First-principles data

Formula; Symmetry; Case; Functional; Remark; Result; expt.
Bi14Mo5O36; C2; -; r2SCAN; -; "ion-clamped dielectric constant 5.34; ε0 − ε∞ 32.0; refractive index 2.31; optical birefringence 0.013; below-gap reflectance 0.157; optical polarizability 118 Å³ per formula unit"; -
BHfN₃Zr₃; Pm3̄m, cubic; -; r2SCAN; -; "shear elastic modulus 163 GPa; E-modulus 398 GPa; Poisson's ratio 0.22; calculated density 8.39 g/cc; bulk modulus (K) 239 GPa; universal anisotropy factor AU 0.07"; -
Cl₆KPuZn; P3̄1c, trigonal; -; r²SCAN+rVV10 shifted to the HSE06 gap; -; "threshold energy for direct absorption of 1 per micrometer 5.45 eV; computed excess of the optical onset over the energy gap 1.85 eV; threshold energy for direct absorption of 10 per micrometer 6.18 eV; α_dir(589 nm) 0.00 per μm; ideal solar cell efficiency for a 0.5 μm thick absorber with direct absorption only 0.1 %"; -
In₂Se₄Sr; Cccm, orthorhombic; -; r²SCAN+rVV10; -; "highest lattice vibrational frequency 251 1/cm; average phonon wavenumber 127 1/cm; Debye temperature θD from the average phonon frequency 244 K; max. phononic bandgap width 0 1/cm; ZPVE 23.6 meV atom⁻¹; constant-volume specific heat capacity at 298 K 0.265 J/(g K)"; -
BaBeSbH; P3m1; -; PBEsol; -; frequency of the lowest Γ-point optical mode (negative values denote imaginary frequencies) 110.9 1/cm; -
CdHg4Te5; Imm2; -; Stillinger-Weber (force field); -; frequency of the lowest Γ-point optical mode (negative values denote imaginary frequencies) 33.14 1/cm; -
Au₁₁LaPd; C2/m, monoclinic; -; r2SCAN; -; "electric field gradient Vzz at La -1.90 ×10²¹ V/m²; (Vxx − Vyy)/Vzz at the La site 0.75; abs(CQ) for La 9.44 MHz; highest zero-field quadrupole resonance frequency of the La nuclei 1.90 MHz; electric field gradient Vzz at Pd 6.35 ×10²¹ V/m²; (Vxx − Vyy)/Vzz at the Pd site 0.40"; -
Ba₃CrN₃; P6₃/m, hexagonal; -; r2SCAN; -; "mean phonon frequency ⟨ω⟩ for Ba atoms 90 1/cm; mean phonon frequency ⟨ω⟩ for Cr atoms 342 1/cm; mean phonon frequency ⟨ω⟩ for N atoms 413 1/cm"; -
SrAuAg; C2/m; -; PBEsol; -; "lattice parameter a 10.96 angstrom; unit-cell edge length b 4.733 angstrom; c 7.490 angstrom; calculated density 9.023 g/cc; avg. NN distance rNN 2.915 angstrom; conventional-cell β 132.0 °"; -
B₂H₁₀LiN₂Na; P1̄, triclinic; -; r2SCAN; without LO-TO splitting; highest optical phonon frequency at Γ 3532 1/cm; -
BiCuPtS3; P212121; S vacancy, site 4a at 0.24 0.13 0.91, in the growth that favours it most; r²SCAN with HSE06 band edges; -; "formation energy at the VBM for charge state 0 1.45 eV; formation energy at the VBM for charge state -1 2.58 eV; formation energy at the VBM for charge state -2 3.76 eV"; -
Ba₃Fe₂O₉Sn; P3̄m1, trigonal; -; r²SCAN+U; -; density of states at the Fermi level 0.18 per eV per atom; -
IrSn₂; Fm3̄m, cubic; -; r2SCAN; -; "average second-order on-site IFC of Ir atoms 135 N/m; average second-order on-site IFC of Sn atoms 129 N/m"; -
Al₂₄Ga₇MnN₃₂; Cm, monoclinic; -; r²SCANh; the magnetic order is undecided; magnetic moment per atom 0.06 μB/atom; -
CGe₃Sn₄; P3m1, trigonal; -; HSE06; -; computed energy band gap 0.00 eV; -
GeHfPt; P31m, trigonal; -; revTPSS; -; mean density of states in a window of roughly ±0.4 eV centred on EF 0.402 states/eV per atom; -
Ba₃Se₄Zn; R3̄c, rhombohedral; uniaxial strain ∥ [0001]: -0.8%; r2SCAN; -; "median optical excitation energy 5.938 eV; strain energy Es 0.432 meV atom⁻¹; uniaxial stress (+ tensile, − compressive) -0.473 GPa"; -
BrCsO₆Pd; P312, trigonal; -; PBEsol; -; average electron effective mass 1.51 m0; -
Cl₄LiY; C2/m, monoclinic; uniaxial strain ∥ [010]: +2%; HSE06+D3; -; frequency of the lowest Γ-point optical mode (negative values denote imaginary frequencies) 68.86 1/cm; -
2H-NbS2; P63/mmc; -; r²SCAN+rVV10; elastically unstable; "single-crystal elastic constant C11 145 GPa; single-crystal elastic constant C12 35.6 GPa; single-crystal elastic constant C13 6.5 GPa; single-crystal elastic constant C33 40.9 GPa; single-crystal elastic constant C44 -7.3 GPa"; -
Fe₂Ge₂Sm; I4/mmm, tetragonal; -; r2SCAN; 4f levels left out; computed energy band gap 0.00 eV; band gap 0 eV (metallic, no gap)
orthorhombic beryllium silicon nitride; -; missing nitrogen atom, position 4a, x/a = 0.08, y/b = 0.62, z/c = 0.37; DD-RSH-CAM; -; "(3+/1+) defect level above the top of the valence band 1.57 eV; (3+/1+) defect level below the bottom of the conduction band 5.93 eV; (1+/0) defect level above the top of the valence band 5.13 eV; (1+/0) defect level below the bottom of the conduction band 2.37 eV; (0/1-) defect level above the top of the valence band 5.58 eV; (0/1-) defect level below the bottom of the conduction band 1.93 eV"; -
Ga₃Y₂Zn; P3m1, trigonal; -; HSEsol+SOC; -; computed energy band gap 0.00 eV; -
NaLiCoCl4; C2; -; HSE06; -; computed energy band gap 4.50 eV; -
AgBaNaSe₂; Cmme, orthorhombic; lattice fixed to that of BaAgCuSe₂; PBEsol; -; computed energy band gap 1.09 eV; -
AlCoCr₄S₈; F4̄3m, cubic; -; r2SCAN; -; "F_vib including zero-point energy at 50 K 48 meV atom⁻¹; F_vib including zero-point energy at 100 K 47 meV atom⁻¹; F_vib including zero-point energy at 200 K 36 meV atom⁻¹; F_vib including zero-point energy at 298 K 16 meV atom⁻¹; F_vib including zero-point energy at 600 K -84 meV atom⁻¹; F_vib including zero-point energy at 1000 K -275 meV atom⁻¹"; -
IrSbTe; P213; electrons; r²SCAN+SOC; The undoped crystal's own electrons and holes change the coefficient by 10 μV/K or more up to 10¹⁹ per cm³ at 900 K, and the second set's often at heavier doping and lower temperature too. Those values hang on the gap, and on giving electrons and holes the same relaxation time. r2SCAN usually makes a gap too narrow. HSE06 gives these bands a gap of 1.22 eV; maximum power factor per unit relaxation time (PF/τ) for Seebeck magnitudes ≥ 100 μV/K at room temperature 3.7 ×10¹⁰ W/(m K² s); -
GaMg₆Sn₅; P2/m, monoclinic; -; r2SCAN; -; "electric field gradient Vzz at Ga -4.60 ×10²¹ V/m²; (Vxx − Vyy)/Vzz at the Ga site 0.35; abs(CQ) for Ga 19.0 MHz; highest zero-field quadrupole resonance frequency of the Ga nuclei 9.70 MHz"; -
AcITl; P3̄m1, trigonal; -; r²SCAN+rVV10; -; "me* (∥ ab) 0.47 m0; electron effective mass along [001] 1.4 m0"; -
Th2CN; R-3m; -; r2SCAN; -; bulk modulus 170 GPa; -
tantalum dioxyfluoride; Imma, orthorhombic; -; HSE06; -; "ion-clamped dielectric constant 3.63; refractive index 1.91; optical birefringence 0.312; below-gap reflectance 0.097; optical polarizability 6.77 Å³ per formula unit"; -
Li3CrO4; P212121; -; r²SCAN+U; -; "per-axis rms displacement of Li atoms from equilibrium at 298 K 0.116 angstrom; per-axis rms displacement of Cr atoms from equilibrium at 298 K 0.079 angstrom; per-axis rms displacement of O atoms from equilibrium at 298 K 0.100 angstrom"; -